Calculated properties

Calculations on FeNbTe [F-43m] (double counting: fixed, bands: r2scan, kelvin: 600) with r2SCAN+DMFT at 600 K with a fixed double counting, paramagnetic yield a charge gap of the paramagnetic DMFT solution of 0.0 eV, a DMFT mass enhancement of 1.21, a DMFT-calculated electronic heat capacity coefficient per f.u. of 11.2 mJ/(mol K²), a largest long-lived local moment along one axis in paramagnetic DMFT of 0.20 μB and a largest DMFT instantaneous on-site magnetic moment (z component) of 1.68 μB.
With DFT (r2SCAN), we obtain for YAuZn11 [C2/m] a spectral extent of optical hyperbolicity of 0.00 eV and a mean ε2 over 800–2500 nm (interband only, no Drude term) of 46.
Calculations on electron transport in RbH<sub>2</sub>PO<sub>4</sub>·H<sub>2</sub>O [P2<sub>1</sub>/c, #14] with r2SCAN+SOC yield a Seebeck coefficient S at T = 300 K and doping concentration 1e+18 cm⁻³ of -405 uV/K, a Seebeck coefficient S at T = 300 K and doping concentration 1e+19 cm⁻³ of -214 uV/K and a Seebeck coefficient S at T = 300 K and doping concentration 1e+20 cm⁻³ of -69 uV/K.
Calculations on Ba<sub>2</sub>Y<sub>2</sub>Sn<sub>2</sub>O [I4/mmm, #139] with DFT (PBEsol) yield an optical reflectivity at a wavelength of 589 nm of 46.15 %, an index of refraction at 589 nm of 2.723, a 589 nm extinction coefficient of 2.523, an index of refraction at 193 nm of 0.944 and a 193 nm extinction coefficient of 1.870.
With DFT (r2SCAN), we obtain for Ti<sub>2</sub>MoNi [P4/mmm, #123] a Fermi-level DOS projected onto Ti 3d orbitals (per eV per Ti atom) of 0.58, a Fermi-level DOS projected onto Mo 4d orbitals (per eV per Mo atom) of 0.54 and a Fermi-level DOS projected onto Ni 3d orbitals (per eV per Ni atom) of 0.45.
Calculations on CaNbB4 [P6/mmm] with SevenNet-0 (machine-learned potential) yield a formation energy from the elements of -0.6 eV atom⁻¹.
With r2SCAN on a learned potential's paths, we obtain for F migration by the vacancy mechanism in Na2MgAlF7 [Imma] (charge: -1, path: the easiest) a migration energy barrier of 0.40 eV.
Calculations on Ca<sub>2</sub>RuN<sub>2</sub> [I4/mmm, #139] with MACE-MPA-0 (machine-learned potential) yield a mean atomic volume of 17 Å³ per atom.
With DFT (r2SCAN), we obtain for CsCl-type ScAl a magnetic moment per atom of 0.0 μ_B/atom.
With DFT (PBEsol), we obtain for Hf2Si3C4Ge [R3m] (at 6 GPa) (remark: without LO-TO splitting) a top zone-centre optical mode of 847 cm-1.
With r2SCAN+rVV10, we obtain for Tl<sub>3</sub>NdY<sub>2</sub>Se<sub>6</sub> [C2/m, #12] an out-of-plane hole effective mass (⊥ ab) of 0.17 m0, a hole effective mass along a of 0.42 m0 and a hole effective mass along the b axis of 0.42 m0.
Calculations on glaucochroite (CaMnSiO<sub>4</sub>) with r2SCAN+U shifted to the HSE06 gap yield a long-wavelength limit of the optical refractive index n<sub>∞</sub> of 1.71, an electronic part of the relative permittivity (ε<sub>el</sub>) of 2.92, an index of refraction at 589 nm of 1.73, a Δn(λ → ∞) of 0.016, a birefringence value (Δn) at λ = 589 nm of 0.017 and an Abbe coefficient of 53. Experiment gives CaMnSiO4 (Pnma) a refractive index of 1.735 (at 589 nm, greatest principal value, from two prism indices and the measured optic angle) and a size of the birefringence of 0.051 (glaucochroite, olivine type, at 589 nm, natural mineral).
With r2SCAN+rVV10, we obtain for Y<sub>5</sub>Se<sub>5</sub>S<sub>2</sub> [C2/m, #12] an unscreened intraband plasma energy of 2.06 eV, a smallest principal Drude plasma energy ħω_p of 1.03 eV, a lowest plasmon frequency of 17.72 eV, a solar absorptivity of the opaque material of 77 %, a visible light transmittance of a 10 nm film of 86 % and a spectral extent of optical hyperbolicity of 0.49 eV.
Calculations on CuZn2GaS4 [I-42m] with PET-OMAD-S (machine-learned potential) yield a mean atomic volume of 19 Å³ per atom. Experimentally, it has a volume of 19.03 Å³/atom (299 K, diffraction).
Calculations on C<sub>12</sub>H<sub>10</sub>Br<sub>2</sub>N<sub>2</sub> [P2<sub>1</sub>/c, #14] with r2SCAN+rVV10 yield an unsigned quadrupole coupling constant (QCC) of Br of 528 MHz and a maximum bromine nuclear quadrupole resonance (NQR) frequency of 264 MHz.
Calculations on Ag2HgSnTe4 [I-42m] with r2SCAN+rVV10 yield a phonon mean free path at which the normalized cumulative κ<sub>L</sub> reaches 0.5 (BTE with r2SCAN, T = 300 K) of 27.6 nm and a relative weight of four-phonon processes in the scattering of heat-conducting phonons at 300 K (r2SCAN Boltzmann transport) of 38.8 %.